Computed values

- TaPt4Se8Te2 in P3m1: rVV10 formation enthalpy -0.35 eV per atom
- SrAu2Ga5 in Immm: r2SCAN meta-GGA optical reflectivity R at 450 nm 66 %, optical reflectivity R at 550 nm 68 %, optical reflectivity R at 633 nm 67 %, optical reflectivity R at 650 nm 68 %
- Cs2DyCl5 in Pnma: r2SCAN and r2SCAN+rVV10 (remark: has imaginary modes) electronic dielectric constant 2.74, ionic part of the relative permittivity 3.98, index of refraction (n) 1.65, optical anisotropy Δn 0.014, normal-incidence reflectivity from ε∞ 0.061, electronic polarizability αe 22.9 Å³ per formula unit
- PdTe2–monolayer HfSe2 interface: r2SCAN+rVV10 unrelaxed work of separation W_sep 0.264 J/m², vertical distance between the monolayer and the surface 3.425 Å, WF of the contact 4.790 eV, sheet-induced vacuum level shift 0.248 eV
- Ca2Mg3Ir in P6_3/mmc, (10-10) surface, 15.3 Å film: r2SCAN+D3(BJ) calculated band-gap energy 0.00 eV
- Li2AlRhO4 in P2/m: HSE06 hybrid DFT formation enthalpy -2.12 eV per atom
- α-plumbic oxide, -2.4% uniaxial strain along [100]: DFT-LDA (remark: doubtful: it relaxed to a cell whose proportions differ from the given one's by over 8%) volume per atom 13.1 Å³/atom; vs measured: unstrained PbO2 (Pbcn): volume 13.49 Å³/atom (diffraction)
- Pb8Te in I4/mmm, (211) surface: r2SCAN meta-GGA surface energy per unit area 0.26 J/m²
- Bi4OTe3IF3 in P3m1: HSE06 hybrid DFT calculated lowest direct bandgap 2.19 eV, calculated energy gap including spin-orbit interaction 0.91 eV
- NiPdCuSn in I-4m2: r2SCAN meta-GGA abs(CQ) for Pd 61.7 MHz, Pd NQR frequency ν_NQR (highest line) 18.5 MHz, Cu-site Vzz -3.10 ×10²¹ V/m², asymmetry parameter η of the Cu EFG tensor 0.00, abs(CQ) for Cu 16.5 MHz, Cu NQR frequency ν_NQR (highest line) 8.23 MHz
- HfIr4Al3 in P4/mmm: r2SCAN meta-GGA modulus of rigidity 115 GPa, modulus of elasticity 298 GPa, Poisson ratio (ν) 0.29, mass per unit volume 14.7 g cm⁻³, bulk modulus (K) 241 GPa, universal anisotropy index A^U 0.33
- Pb3SnI2Br6 in C2/m: r2SCAN+rVV10 formation enthalpy -0.86 eV per atom
- cubic double perovskite strontium chromium rhenium oxide, (111) surface, terminated by half a layer of Cr, with SrO3 beneath: r2SCAN meta-GGA change in distance of the outermost Cr atoms from the slab midplane on relaxation -0.31 Å
- Cd3BeS4 in P-43m, In dopant on a Cd site: r2SCAN with HSE06 band edges (remark: further charges may be stable) N_unpaired (q = +1) 0.00, N_unpaired (q = 0) 1
- AgCuAl2Te4 in I-42m, at 300 K: r2SCAN+rVV10 a-axis phonon thermal conductivity κph 4.2 W m-1 K-1, κL along b 4.2 W m-1 K-1, κph ∥ c 3.0 W m-1 K-1
- Ta5Mn3 in P4/mmm: r2SCAN meta-GGA modulus of rigidity 115 GPa, modulus of elasticity 298 GPa